DFT results

tetragonal KReO₄ (potassium tetraoxorhenate(VII)) in I4₁/a, no. 88 / HSE06 hybrid DFT / theoretical minimum direct band gap 5.67 eV / theoretical band gap including spin-orbit coupling 5.63 eV / theoretical direct gap E_g,dir with spin-orbit coupling included 5.63 eV
monoclinic C₁₇H₁₇N₃Zn in C2/c, no. 15 / HSE06 hybrid DFT / theoretical minimum direct band gap 2.67 eV / theoretical band gap including spin-orbit coupling 2.65 eV
orthorhombic ZnCs₂Ge₃Se₈ in P2₁2₁2₁, no. 19 / PBE0 / theoretical minimum direct band gap 3.17 eV [experiment: band gap = 2.31 eV (orthorhombic)]
trigonal SrCaO₂H₂Br₂ in P3m1, no. 156 / r2SCAN meta-GGA / theoretical minimum direct band gap 5.12 eV
LaPuCd2Sb2O2 in P4mm / HSE06 hybrid DFT / theoretical minimum direct band gap 1.33 eV
triclinic C₁₆H₁₉NO₃S in P1, no. 1 / HSE06 hybrid DFT / theoretical minimum direct band gap 3.51 eV / theoretical band gap including spin-orbit coupling 3.45 eV
monoclinic CdKB₃O₆ in C2/c, no. 15 / HSE06 hybrid DFT / theoretical minimum direct band gap 5.64 eV / theoretical band gap including spin-orbit coupling 5.57 eV
MnInAlS4 in I-4 / GW (G0W0@r2SCAN) / theoretical minimum direct band gap 3.54 eV / theoretical band gap including spin-orbit coupling 3.53 eV / QP weight at the VBM 0.75 / Z(CBM) 0.79
tetragonal Bi₂PtFeHf₂ in I-42d, no. 122 / HSE06 hybrid DFT / theoretical minimum direct band gap 0.71 eV / theoretical band gap including spin-orbit coupling 0.67 eV / theoretical direct gap E_g,dir with spin-orbit coupling included 0.67 eV
triclinic Fe₂B₂O₅ (iron(II) pyroborate) in P-1, no. 2 / r2SCAN0 / theoretical minimum direct band gap 4.96 eV [experiment: band gap = 3.6 eV (absorption edge from diffuse reflectance)]
tetragonal HgCs₂Te₂ in I4/mmm, no. 139 / HSE06 hybrid DFT / theoretical minimum direct band gap 2.47 eV / theoretical band gap including spin-orbit coupling 2.11 eV / theoretical direct gap E_g,dir with spin-orbit coupling included 2.20 eV
BaMnP2O7 in P21/c / HSE06 hybrid DFT / theoretical minimum direct band gap 5.48 eV
Na3Sr3AlAs4 in P63mc / HSE06 hybrid DFT / theoretical minimum direct band gap 1.45 eV / theoretical band gap including spin-orbit coupling 1.42 eV
monoclinic Rb₅FrF₆ in C2/m, no. 12 / HSE06 hybrid DFT / theoretical minimum direct band gap 7.19 eV / theoretical band gap including spin-orbit coupling 6.99 eV / theoretical direct gap E_g,dir with spin-orbit coupling included 6.99 eV
rhombohedral NdRbSe₂ in R-3m, no. 166 / HSE06 hybrid DFT (remark: 4f levels left out) / theoretical minimum direct band gap 3.26 eV
trigonal NbRb₂F₆ in P-3m1, no. 164 / HSE06 hybrid DFT / theoretical minimum direct band gap 2.44 eV
monoclinic C₁₄H₁₇ClO₃S in P2₁, no. 4 / HSE06 hybrid DFT / theoretical minimum direct band gap 4.96 eV / theoretical band gap including spin-orbit coupling 4.89 eV
triclinic C₁₀H₈Cl₂O₄ in P-1, no. 2 / HSE06 hybrid DFT / theoretical minimum direct band gap 4.38 eV / theoretical band gap including spin-orbit coupling 4.35 eV
monoclinic V₂AgLiO₄F₄ in P2/c, no. 13 / HSE06 hybrid DFT / theoretical minimum direct band gap 3.18 eV / theoretical band gap including spin-orbit coupling 3.13 eV
monoclinic Hf₂MnK₂Se₆ in C2/m, no. 12 / HSE06 hybrid DFT / theoretical minimum direct band gap 2.07 eV / theoretical band gap including spin-orbit coupling 2.03 eV
orthorhombic CdEuGeS₄ in Ama2, no. 40 / DFT-LDA / theoretical minimum direct band gap 0.21 eV [experiment: band gap = 2.5 eV]
triclinic Zn₃(PO₄)₂ (trizinc bis(orthophosphate)) in P-1, no. 2 / HSE06 hybrid DFT / theoretical minimum direct band gap 5.48 eV / crystal density 4.32 g/cm3 / ΔE vs. competing phases 38 meV/atom [experiment: Zn3(PO4)2 (monoclinic): density = 4 g/cm³ (288 K)]
monoclinic BiTl₂P₂S₇ in C2/c, no. 15 / r2SCANh / theoretical minimum direct band gap 3.04 eV
trigonal CrBaAsO₆ in P312, no. 149 / r2SCAN+U / theoretical minimum direct band gap 1.23 eV
Pb2MgUO6 in P21/c / HSE06 hybrid DFT / theoretical minimum direct band gap 2.81 eV
orthorhombic Np₂ScNaO₈ in Cmmm, no. 65 / HSE06 hybrid DFT / theoretical minimum direct band gap 3.15 eV
orthorhombic ZnK₂Si₂O₆ in C222₁, no. 20 / HSE06 hybrid DFT / theoretical minimum direct band gap 5.99 eV
K2WBr4F2 in C2/m / HSE06 hybrid DFT / theoretical minimum direct band gap 1.80 eV
monoclinic NaPmS₂O₈ in P2₁/m, no. 11 / HSE06 hybrid DFT (remark: 4f levels left out) / theoretical minimum direct band gap 7.30 eV
cubic ThNH in F-43m, no. 216 / HSE06 hybrid DFT / theoretical minimum direct band gap 4.25 eV / theoretical band gap including spin-orbit coupling 2.99 eV / theoretical direct gap E_g,dir with spin-orbit coupling included 3.71 eV
monoclinic TaTlS₄ in C2/c, no. 15 / HSE06 hybrid DFT / theoretical minimum direct band gap 1.67 eV / theoretical band gap including spin-orbit coupling 1.65 eV / theoretical direct gap E_g,dir with spin-orbit coupling included 1.65 eV
rhombohedral RuCo₃Lu₄O₁₄ in R-3m, no. 166 / r2SCAN+U / theoretical minimum direct band gap 0.89 eV